DFT results

Within PBEsol, Ti4CN3 (space group Pm-3m) is found to have a volume per atom of 9.4 Å³ per atom. SrMg5As4 (space group No. 10) was studied in r2SCAN+rVV10, where its volume per atom equals 23.0 Å³ per atom. Within r2SCAN+D4, WAsOF7 (space group P-1) is found to have a volume per atom of 15.0 Å³ per atom. corundum-type Tl2O3 (NSP calculation) was studied in PBE, where its volume per atom equals 15.1 Å³ per atom. Experimentally, Tl2O3 (Ia-3) has a volume of 14.62 Å³/atom (diffraction).